Simulation summary

With r2SCAN+U, we obtain for NaCaNi2F7 (Imma) a maximum atomic magnetic moment μ_max of 1.75 μB, a magnetization of 0.00 T and an energy of the lowest non-ferromagnetic order relative to the ferromagnetic state of -8 meV per magnetic atom. Calculations on CaMg2SbAs (P3m1) (m/n superlattice, m = 1, n = 1) with GGA-PBEsol yield an ω_max(Γ) of the simulation cell of 261.9 1/cm. With VASP (PBEsol with hybrid band edges), we obtain for SnSe, doped with 10^19.5 cm⁻³ Na, grown at 700 °C with anion share 1 (remark: in holes, at the solubility limit) a log10 of the doping limit in cm⁻³ of 20.44. With GGA-PBEsol, we obtain for NaLi2Sb (Fm-3m) (at a pressure of 5 GPa) a lowest zone-center optical phonon frequency (negative if imaginary) of 175.8 1/cm, a lattice thermal conductivity (κ_xx + κ_yy + κ_zz)/3 at 300 K of 7.029 W/mK and an average lattice thermal conductivity of the isotopically pure crystal at 300 K of 7.363 W/mK. Calculations on B1 LaSe with r²SCAN yield a ρ_calc of 6.36 g/cm^3, a formation energy ΔE_cp relative to the most competing phases of -114 meV/atom, a cohesive energy of 5.49 eV/atom and an electronic DOS g(E_F) of 0.64 per eV per atom. Experiment gives it a cohesive energy of 1062 kJ/mol (extrapolated to 0 K from high temperature, Knudsen effusion mass spectrometry). With GGA-PBE, we obtain for Er3Mo2B10 (P6/mmm) a bulk modulus B_0 of 219 GPa. Calculations on K3FeAs2O8 (C2/c) with PBE+U yield a lattice parameter a of 9.725 angstrom, a cell parameter along the b axis of 5.520 angstrom, a c lattice constant of 15.86 angstrom and a lattice angle β of the conventional cell of 90.50 deg. Calculations on Ag2Te (P212121) (spin polarization neglected) with r2SCAN+rVV10 yield a formation enthalpy of -0.08 eV/atom. In the lab, Ag2Te (P21/c) shows a formation enthalpy of -37.24 kJ/mol. With r²SCAN, we obtain for KNbN2 (I-42d) an orientation-averaged dn/dp of 0.72 10⁻³ per GPa, a max. stress optical coefficient (SOC) of 43.27 per TPa and a largest longitudinal-mode acousto-optic figure of merit of 15.2 10⁻¹⁵ s³/kg. Calculations on HfPtSi (P21/m) with r²SCAN yield a cell volume per atom of 16.0 Å³ per atom. Experimentally, HfPtSi (Pnma) has a volume of 15.91 Å³/atom (diffraction). With r2SCAN+rVV10, we obtain for Ge2P2Se6 (Pc) a ρ_calc of 4.44 g/cm^3, a formation energy ΔE_cp relative to the most competing phases of 50 meV/atom and a cohesive energy of 3.31 eV/atom. When Ge2P2Se6 (amorphous) is measured, the density is 3.9 g/cm³ (glass). Calculations on Cs2CuPdF6 (I4/mmm) with r2SCAN+rVV10 yield a net magnetization of 0.00 μB/atom. Calculations on the B- and C-decorated Σ7(21-30) boundary of Ru with VASP (PBEsol) yield an E_GB of -0.186 J m⁻², an ideal work of separation of 5.52 J m⁻² and a grain boundary embrittling potency of 0.208 eV per solute. With vdW-DF2, we obtain for Na (Im-3m) (+0.5% biaxial strain in the (110) plane) a density of electronic states g(E) within roughly 0.2 eV on either side of the Fermi level of 0.424 states/eV per atom, an average electron speed at the Fermi level of 11.51 10⁵ m/s, a polarization-averaged intraband plasma energy of 6.257 eV, a direction-averaged ρλ of 13.83 10⁻¹⁶ Ω m², an E_strain of 0.061 meV/atom and an avg. in-plane stress (+ = tension) of 0.064 GPa. Experiment gives unstrained Na (Im-3m) a plasma energy of 5.7 eV (Drude fit to optical data). Calculations on Ca3ZnMnO6 (R-3c) with r²SCAN yield a net magnetization of 0.00 μB/atom. With GGA-PBE, we obtain for CaRhBeSi2 (P4/nmm) a formation enthalpy of -0.54 eV/atom. Calculations on the (112) surface of AcInGe (Imma) with r²SCAN yield a WF of 3.64 eV. Calculations on La2Lu2N3F3 (Pm) (-2% biaxial strain in the (001) plane) with HSEsol yield a calculated smallest direct gap of 3.012 eV. With HSE06@PBE, we obtain for Ca2BiTaO6 (I4/m) a calculated energy gap of 3.74 eV. Calculations on Mg2OsH4 (Cmcm) with r2SCAN+rVV10 yield a ρ_calc of 5.74 g/cm^3, a formation energy ΔE_cp relative to the most competing phases of 3 meV/atom and a cohesive energy of 3.43 eV/atom. With r2SCANh, we obtain for Mg2SnSiP4 (I-42m) a cell volume per atom of 22.6 Å³ per atom. With GGA-PBEsol, we obtain for AgCuSn2 (P-3m1) a lattice parameter a of 4.210 angstrom, a c lattice constant of 5.305 angstrom, a ρ_calc of 8.339 g/cm^3 and a mean nearest-neighbour distance of 2.669 angstrom. Calculations on Al (biaxially strained by +0.5% in the (110) plane) with RPBE (remark: doubtful: the k-mesh, or the interpolation on it, may be too coarse) yield a cell volume per atom of 16.7 Å³ per atom. When unstrained Al (Fm-3m) is measured, the volume is 16.60 Å³/atom (diffraction). Calculations on Al2TeO6 (P-31m) with r2SCAN+rVV10 yield a cell volume per atom of 9.2 Å³ per atom. With r2SCAN+rVV10, we obtain for CuTa2S4 (Pmc21) a net magnetization of 0.00 μB/atom. With r²SCAN, we obtain for AuPd2AgSn2 (P-3m1) a bulk resistivity × MFP, c direction of 22.48 10⁻¹⁶ Ω m². With GGA-PBEsol, we obtain for FeSi-type PdGa a calculated energy gap of 0.00 eV. Calculations on Mg3ZrN (P3m1) with isotropic Eliashberg theory in r2SCAN yield an isotropic Migdal–Eliashberg critical temperature of 0.0 K. Calculations on ZrRhBi (F-43m) with r2SCAN+rVV10 yield a hole effective mass in the heaviest direction of 0.53 m_e, an energy separation between the highest and second-highest valence bands at the VBM k-point of 0.00 eV, a minimum energy separation to the next conduction band for states near the CBM of 0.38 eV and a smallest energy separation to the next band among states near the valence band maximum of 0.00 eV. With PET-OMAD-S (machine-learned potential), we obtain for B3N2As (I-4m2) an elastic modulus C44 of 241.0 GPa, a Poisson's ratio from the Hill-averaged bulk and shear moduli of 0.170, an estimated Vickers hardness (empirical correlation) of 31.66 GPa, a polycrystalline P-wave velocity of 10.68 km s⁻¹, a transverse wave speed c_T in a polycrystalline solid of 6.734 km s⁻¹ and a θ_D^el of 1098 K. With vdW-DF-C09, we obtain for Pt2Al3 (P-3m1) (biaxially strained by -3% in the (0001) plane) a calculated energy gap of 0.00 eV. Calculations on MnP (Pnma) with r²SCAN yield a net magnetization of 0.75 μB/atom. Measurements on MnP (Pnma) find a saturation moment per atom of 0.645 μB (MnP type, in a saturating field, ferromagnetic state; metamagnetic below 50 K).